InNaFr2Cl6 (Fm-3m) by r2SCAN+rVV10 -> Vzz(Fr) 0.00 ×10²¹ V/m², Vzz(Na) 0.00 ×10²¹ V/m², Vzz(In) 0.00 ×10²¹ V/m², Vzz(Cl) 11.8 ×10²¹ V/m², asymmetry parameter η of the Cl EFG tensor 0.00, Cl quadrupolar coupling magnitude 23.3 MHz
Sr2Gd2Ge2O (I4/mmm) by DFT (r2SCAN) -> 400–700 nm absorption cross section per volume of a sphere in water in the small-particle limit 16 μm²/μm³, 700–1350 nm absorption cross section per volume of a sphere in water in the small-particle limit 4.6 μm²/μm³
PtTi2HfN (P4/mmm) by DFT (r2SCAN) -> density of states at the Fermi energy including spin-orbit interaction 0.54 per eV per atom, cohesive energy with SOC 6.37 eV per atom
MgSiO3 post-perovskite (Cmcm), -2% uniaxial strain parallel to [010] by DFT (r2SCAN) -> lowest optical phonon frequency at Γ (imaginary shown as negative) 221.1 1/cm, average lattice thermal conductivity at 300 K 18.70 W/(m K), average lattice thermal conductivity of the isotopically pure crystal at 300 K 19.06 W/(m K) [experimental value: unstrained MgSiO3 (enstatite, Pbca): thermal conductivity 4.5 W/(m K) (298 K, average of literature measurements, mostly 20-35 C)]
CoNb4As (P4/mcc), neutral Co vacancy, 24-site supercell by DFT (r2SCAN) -> average outward relaxation of the first-neighbor shell around the defect -0.048 angstrom, largest host-atom relaxation distance 0.091 angstrom
SrSnAs2 (P21/c) by DFT (r2SCAN) -> magnetic moment 0.00 Bohr magnetons per atom
AlFe (P4/mmm) by DFT (r2SCAN) -> maximum on-site magnetic moment 2.46 μB, saturation magnetic polarisation Js 0.00 T, absolute spin polarisation at the Fermi level 0.00 %, energy advantage of parallel spin alignment over the best alternative arrangement -111.3 meV per magnetic atom [experimental value: AlFe (Pm-3m): ordered moment 0 μB (for Fe)]
AgCu3Ni6Ca2 (Imm2), +0.75% uniaxial strain parallel to [001] by DFT (r2SCAN) -> longest Ca–X distance (X = first-shell neighbor) 3.285 angstrom, mean strain normal to the load axis -0.205 %
ZnGa3 (P4/mmm) by DFT (r2SCAN) -> imaginary part of the interband dielectric function at 3 eV 5.7, imaginary part of the interband dielectric function at 5 eV 1.1
TiCoGe (P63/mmc) by hybrid DFT (HSE06) -> lowest optical phonon frequency at Γ (imaginary shown as negative) 133.0 1/cm
hexagonal BaBr2 (P-62m) by PET-OMat-S+D3(BJ) (machine-learned potential) -> volume 33.8 Å³ per atom [experimental value: BaBr2 (Pnma): volume 33.90 Å³/atom (diffraction)]
Sr2Ca2Mg2P2BiSb (Cm) by hybrid DFT (HSE06) -> lowest optical phonon frequency at Γ (imaginary shown as negative) 48.08 1/cm
GaS (R-3m) by r2SCAN+rVV10 -> Vzz(Ga) -8.57 ×10²¹ V/m², asymmetry parameter η of the Ga EFG tensor 0.00, Ga quadrupolar coupling magnitude 35.4 MHz, highest-frequency Ga NQR line 17.7 MHz, Vzz(S) -6.05 ×10²¹ V/m², asymmetry parameter η of the S EFG tensor 0.00
C18H17N3OS (P-1) by r2SCAN+rVV10 -> occupation n_2p per C atom 2.8, occupied C 2p band center relative to the valence band maximum -4.65 eV, occupation n_1s per H atom 0.7, occupied H 1s band center relative to the valence band maximum -5.15 eV, occupation n_2p per O atom 4.6, occupied O 2p band center relative to the valence band maximum -3.38 eV
clinopyroxene ZnSiO3 (C2/c) by DFT (r2SCAN) -> thermal expansion coefficient along the a axis at 300 K 23.0 ppm/K, axial thermal expansivity (1/b)(db/dT) at 300 K 17.7 ppm/K, coefficient of thermal expansion (CTE) in the c direction at 300 K 7.3 ppm/K
CaSb2Te4 (R-3m), (0001) surface plane by DFT (r2SCAN) -> surface energy γ 0.04 J/m2
NaSmGeO4 (Pnma), at 300 K by DFT (r2SCAN) -> phononic part of the thermal conductivity 3.5 W/(m K), isotope-pure lattice thermal conductivity (LTC) 3.6 W/(m K), phonon thermal conductivity for a grain size of 100 nm 2.5 W/(m K), phonon thermal diffusivity 1.6 mm²/s, isochoric volumetric heat capacity 2.24 MJ/(m³ K), heat-capacity-weighted anharmonic phonon linewidth as a percentage of frequency 2.4
InMnBr2F (P4/mmm) by r2SCAN+U+rVV10 shifted to the HSE06 gap -> calculated onset–gap separation (E_onset − E_gap) 0.46 eV, absorption threshold for vertical transitions at α = 10 μm⁻¹ 3.52 eV, direct optical absorption coefficient α at λ = 589 nm 0.65 per μm, ideal PCE at 0.5 μm absorber thickness (direct transitions only) 13.6 %
TiPaLiSe4 (Imma) by r2SCAN+rVV10 -> density of electronic states at εF 0.33 per eV per atom
GaHgS2Cl (Cmc2_1) by G₀W₀@r2SCAN -> calculated G₀W₀ quasiparticle band gap 2.52 eV
WTaMnO6 (P4_2nm) by r2SCAN+U and HSE06 -> stiffness coefficient c11 259 GPa, stiffness coefficient c12 163 GPa, stiffness coefficient c13 150 GPa, stiffness coefficient c33 333 GPa, stiffness coefficient c44 84.0 GPa, stiffness coefficient c66 179 GPa
AlHoO3 (Pnma) by DFT (r2SCAN) -> formation energy -3.68 eV per atom
linarite (PbCuSO6H2) by hybrid DFT (HSE06) -> high-frequency dielectric constant 3.29, index of refraction 1.81, birefringence 0.049, normal-incidence reflectivity from ε∞ 0.084, electronic dipole polarizability 12.6 Å³ per formula unit [experimental value: refractive index 1.83 (linarite, at 589 nm, birefringent, single value), size of the birefringence 0.05 (linarite)]
MnRb4S4 (P4_2/nmc) by r2SCAN+rVV10 -> transport spin polarization Pt 100 %
FeNi4Al3 (Cmmm) by DFT-PBEsol (remark: not the ground state) -> Hill-averaged shear modulus GH 61.24 GPa, Young's modulus (Voigt–Reuss–Hill average) 164.8 GPa, maximum zone-centre phonon frequency ω_max of the modelled cell 362.4 1/cm, Poisson's ratio from the Hill-averaged bulk and shear moduli 0.345, longitudinal acoustic velocity (polycrystalline average) 6.226 km s⁻¹, transverse acoustic velocity vT in polycrystalline form 3.025 km s⁻¹
ScHf5Zr2 (Fmm2) by DFT (r2SCAN) -> imaginary part of the interband dielectric function at 3 eV 18, imaginary part of the interband dielectric function at 5 eV 6.5
Sc2ZrIn (P4/mmm) by hybrid DFT (HSE06) -> average DOS within approximately ±0.2 eV of the Fermi level 0.677 states/eV per atom, average Fermi velocity 3.952 10⁵ m/s
Sn6Ge5Si (P3m1) by hybrid DFT (HSE06) -> calculated energy band gap 0.00 eV
InDyO3 (Ia-3), random alloy by DFT (r2SCAN) -> volume 14.0 Å³ per atom
PdNiSe4 (P2/m) by r2SCAN+rVV10 -> R at λ = 450 nm 64 %, R at λ = 550 nm 67 %, R at λ = 633 nm 64 %, R at λ = 650 nm 64 %
GaZn2AgSe4 (I-42m), electrons by HSE06 + SOC -> Seebeck coefficient (1e+18 cm⁻³ doping, 300 K) -235 μV K⁻¹, Seebeck coefficient (1e+19 cm⁻³ doping, 300 K) -83 μV K⁻¹, Seebeck coefficient (1e+20 cm⁻³ doping, 300 K) -22 μV K⁻¹
AuBa3, (11-20) film, thickness ≈ 14 Å by DFT (r2SCAN) -> average DOS within approximately ±0.2 eV of the Fermi level 1.293 states/eV per atom